Simulation summary

| Crystal | Space group | System | Functional | Result | observed |
|---|---|---|---|---|---|
| nitratine (NaNO3) | #167 | - | r2SCAN meta-GGA | volume 12.2 Å³ per atom | volume = 12.50 Å³/atom (diffraction) |
| BaSnF4 | #129 | ε_biax = -2.4% in the (001) plane | PBE+D3(BJ) | hole mass (harmonic mean over directions) 2.135 m_e; energy relative to the unstrained cell 4.615 meV/atom; mean in-plane stress, positive in tension -1.725 GPa | - |
| KBiO2 | C2/c | - | r2SCAN+rVV10 | volume 18.4 Å³ per atom | volume = 18.92 Å³/atom (diffraction) |
| LiSrCrN3 | P21 | - | r2SCAN meta-GGA | volume 13.2 Å³ per atom | - |